First-principles data

Crystal	Space group	System	measured	Functional	Result
SrVO3	P63/mmc	double counting: following, bands: pbesol, kelvin: 600	SrVO3 (Pm-3m): Sommerfeld coefficient 8.2 mJ/(mol K²) (from about 0.5 to 20 K, by heat-pulse calorimetry, on a polycrystal)	PBEsol+DMFT at 600 K, paramagnetic	charge gap of the paramagnetic DMFT solution 0.0 eV; DMFT mass renormalization 1.77; Sommerfeld coefficient γ per formula unit from DMFT 13.1 mJ/(mol K²); maximum persistent local magnetic moment along one axis in the paramagnetic state (DMFT) 0.52 μB; largest single-axis instantaneous local moment from dynamical mean-field theory 1.58 μB
YCo3B2	P6/mmm	-	band gap 0 eV (a metal, no gap), Sommerfeld coefficient 13.92 mJ/(mol K²) (specific heat)	r2SCAN+DMFT at 600 K with a fixed double counting, paramagnetic	charge gap of the paramagnetic DMFT solution 0.0 eV; DMFT mass renormalization 1.31; Sommerfeld coefficient γ per formula unit from DMFT 8.9 mJ/(mol K²); largest single-axis instantaneous local moment from dynamical mean-field theory 1.39 μB; maximum persistent local magnetic moment along one axis in the paramagnetic state (DMFT) 0.14 μB
LiFeAs	P4/nmm	double counting: fixed, kelvin: 600	LiFeAs (P4/nmm): Sommerfeld coefficient 9.99 mJ/(mol K²) (above the critical temperature, by relaxation calorimetry, on a single crystal)	PBEsol+DMFT at 600 K with a fixed double counting, paramagnetic	charge gap of the paramagnetic DMFT solution 0.0 eV; DMFT mass renormalization 2.90; Sommerfeld coefficient γ per formula unit from DMFT 13.5 mJ/(mol K²); long-lived local magnetic moment (DMFT) 1.30 μB; instantaneous local moment from dynamical mean-field theory 2.15 μB
AlB2-type CrB2	P6/mmm	-	band gap 0 eV (a metal, no gap), Sommerfeld coefficient 13.59 mJ/(mol K²)	PBEsol+DMFT at 600 K with a fixed double counting, paramagnetic	charge gap of the paramagnetic DMFT solution 0.0 eV; DMFT mass renormalization 3.02; Sommerfeld coefficient γ per formula unit from DMFT 20.9 mJ/(mol K²); largest single-axis instantaneous local moment from dynamical mean-field theory 2.21 μB; maximum persistent local magnetic moment along one axis in the paramagnetic state (DMFT) 1.17 μB
Ta2AlC MAX phase	-	-	band gap 0 eV (211 MAX phase, a metal, no gap), Sommerfeld coefficient 7.08 mJ/(mol K²) (211 MAX phase, low-temperature heat capacity)	r2SCAN+DMFT at 600 K with a fixed double counting, paramagnetic	charge gap of the paramagnetic DMFT solution 0.0 eV; DMFT mass renormalization 1.05; Sommerfeld coefficient γ per formula unit from DMFT 3.0 mJ/(mol K²); largest single-axis instantaneous local moment from dynamical mean-field theory 1.65 μB; maximum persistent local magnetic moment along one axis in the paramagnetic state (DMFT) 0.04 μB
Ni3P	I-4	-	band gap 0 eV (a metal, no gap), Sommerfeld coefficient 5.76 mJ/(mol K²) (single crystal)	PBEsol+DMFT at 600 K with a fixed double counting, paramagnetic	charge gap of the paramagnetic DMFT solution 0.0 eV; DMFT mass renormalization 1.41; Sommerfeld coefficient γ per formula unit from DMFT 7.3 mJ/(mol K²); largest single-axis instantaneous local moment from dynamical mean-field theory 1.00 μB; maximum persistent local magnetic moment along one axis in the paramagnetic state (DMFT) 0.10 μB
Cr2GaC	P63/mmc	double counting: fixed, bands: pbesol, kelvin: 600	Cr2GaC (Cr2AlC type, P63/mmc): band gap 0 eV (a metal, no gap), Sommerfeld coefficient 20.248 mJ/(mol K²) (specific heat)	PBEsol+DMFT at 600 K with a fixed double counting, paramagnetic	charge gap of the paramagnetic DMFT solution 0.0 eV; DMFT mass renormalization 1.82; Sommerfeld coefficient γ per formula unit from DMFT 21.5 mJ/(mol K²); maximum persistent local magnetic moment along one axis in the paramagnetic state (DMFT) 0.89 μB; largest single-axis instantaneous local moment from dynamical mean-field theory 2.16 μB
MnP-type NiSi	Pnma	double counting: fixed, bands: pbesol, kelvin: 600	NiSi (Pnma): band gap 0 eV (metallic, no gap), Sommerfeld coefficient 1.73 mJ/(mol K²)	PBEsol+DMFT at 600 K with a fixed double counting, paramagnetic	charge gap of the paramagnetic DMFT solution 0.0 eV; DMFT mass renormalization 1.13; Sommerfeld coefficient γ per formula unit from DMFT 1.2 mJ/(mol K²); maximum persistent local magnetic moment along one axis in the paramagnetic state (DMFT) 0.00 μB; largest single-axis instantaneous local moment from dynamical mean-field theory 0.98 μB
C49-TiSi2	-	-	band gap 0 eV (C49, metallic, no gap); TiSi2 (Fddd): Sommerfeld coefficient 3.36 mJ/(mol K²) (from 1.6 to 22 K, from the heat capacity, on a single crystal)	r2SCAN+DMFT at 600 K with a fixed double counting, paramagnetic	charge gap of the paramagnetic DMFT solution 0.0 eV; DMFT mass renormalization 1.11; Sommerfeld coefficient γ per formula unit from DMFT 1.7 mJ/(mol K²); largest single-axis instantaneous local moment from dynamical mean-field theory 1.62 μB; maximum persistent local magnetic moment along one axis in the paramagnetic state (DMFT) 0.05 μB
YFe2Ge2	I4/mmm	double counting: fixed, bands: pbesol, kelvin: 600	YFe2Ge2 (I4/mmm): band gap 0 eV (a metal, no gap); YFe2Ge2 (ThCr2Si2 type, I4/mmm): Sommerfeld coefficient 100 mJ/(mol K²) (heat capacity)	PBEsol+DMFT at 600 K with a fixed double counting, paramagnetic	charge gap of the paramagnetic DMFT solution 0.0 eV; DMFT mass renormalization 3.39; Sommerfeld coefficient γ per formula unit from DMFT 57.5 mJ/(mol K²); maximum persistent local magnetic moment along one axis in the paramagnetic state (DMFT) 1.60 μB; largest single-axis instantaneous local moment from dynamical mean-field theory 2.24 μB
RuO2	I4/m	double counting: following, bands: r2scan, kelvin: 600	RuO2 (P42/mnm): Sommerfeld coefficient 5.13 mJ/(mol K²) (from 1.1 to 10 K, from the heat capacity, on a single crystal); RuO2 (phase not stated): band gap 0 eV (metallic, no gap)	r2SCAN+DMFT at 600 K, paramagnetic	charge gap of the paramagnetic DMFT solution 0.0 eV; DMFT mass renormalization 1.46; Sommerfeld coefficient γ per formula unit from DMFT 6.2 mJ/(mol K²); maximum persistent local magnetic moment along one axis in the paramagnetic state (DMFT) 0.42 μB; largest single-axis instantaneous local moment from dynamical mean-field theory 1.61 μB
Ti3AlC2	P63/mmc	-	band gap 0 eV (MAX phase, a metal, no gap), Sommerfeld coefficient 4.5 mJ/(mol K²) (MAX phase, low-temperature heat capacity)	PBEsol+DMFT at 600 K with a fixed double counting, paramagnetic	charge gap of the paramagnetic DMFT solution 0.0 eV; DMFT mass renormalization 1.11; Sommerfeld coefficient γ per formula unit from DMFT 4.6 mJ/(mol K²); largest single-axis instantaneous local moment from dynamical mean-field theory 1.53 μB; maximum persistent local magnetic moment along one axis in the paramagnetic state (DMFT) 0.07 μB